BeTiSi (space group P6$_3$/mmc, #194)
functional: PBEsol
remark: without LO-TO splitting
highest phonon wavenumber at q = 0 (without LO–TO splitting): 706 cm-1

Sr$_2$ScTaO$_6$ (space group C2/m, #12)
functional: r2SCAN
remark: without LO-TO splitting
highest phonon wavenumber at q = 0 (without LO–TO splitting): 838 cm-1

delafossite CuAlO$_2$ (space group R-3m, #166)
functional: rigid-ion Morse (force field)
remark: without LO-TO splitting
highest phonon wavenumber at q = 0 (without LO–TO splitting): 944 cm-1
experiment: highest zone-centre phonon 767 cm⁻¹ (delafossite, powder, Raman spectroscopy)

TaRuN (space group P4/nmm)
functional: PBEsol
remark: without LO-TO splitting
highest phonon wavenumber at q = 0 (without LO–TO splitting): 580 cm-1

GaAlN$_2$ (space group P3m1, #156)
functional: PBEsol
remark: without LO-TO splitting
highest phonon wavenumber at q = 0 (without LO–TO splitting): 767 cm-1

NaZnP (space group F-43m, #216)
functional: PBEsol
remark: without LO-TO splitting
highest phonon wavenumber at q = 0 (without LO–TO splitting): 296 cm-1

Na$_3$BO$_3$ (space group Cmc2$_1$, #36)
functional: r2SCAN
remark: without LO-TO splitting
highest phonon wavenumber at q = 0 (without LO–TO splitting): 1265 cm-1

LuNbO$_4$ (space group P-4m2, #115)
functional: MACE-MPA-0 (machine-learned potential)
remark: without LO-TO splitting
highest phonon wavenumber at q = 0 (without LO–TO splitting): 629 cm-1

RbS$_2$ (space group I4/mmm, #139)
functional: PBEsol
remark: without LO-TO splitting
highest phonon wavenumber at q = 0 (without LO–TO splitting): 593 cm-1

WC-type NbN, (11-20) biaxial strain, ε = +2%
functional: PET-OMAD-S (machine-learned potential)
remark: without LO-TO splitting
highest phonon wavenumber at q = 0 (without LO–TO splitting): 499 cm-1

RuCuAl$_2$ (space group P4/mmm, #123)
functional: PBEsol
remark: without LO-TO splitting
highest phonon wavenumber at q = 0 (without LO–TO splitting): 413 cm-1

hydrophilite (CaCl$_2$)
functional: PBEsol
remark: without LO-TO splitting
highest phonon wavenumber at q = 0 (without LO–TO splitting): 246 cm-1

D022 TiAl$_3$, 1.5 GPa
functional: PBEsol
remark: without LO-TO splitting
highest phonon wavenumber at q = 0 (without LO–TO splitting): 357 cm-1

LiGeSbTe3 (space group P3m1)
functional: r²SCAN+rVV10
remark: without LO-TO splitting
highest phonon wavenumber at q = 0 (without LO–TO splitting): 227 cm-1

zinc-blende BeS (space group F-43m, #216), +1.5% uniaxial deformation along [111]
functional: PBEsol
remark: without LO-TO splitting
highest phonon wavenumber at q = 0 (without LO–TO splitting): 575 cm-1

alpha-GeTe (space group R3m, #160)
functional: PBEsol
remark: without LO-TO splitting
highest phonon wavenumber at q = 0 (without LO–TO splitting): 119 cm-1
experiment: highest zone-centre phonon 122 cm⁻¹ (rhombohedral, A1 mode, Raman)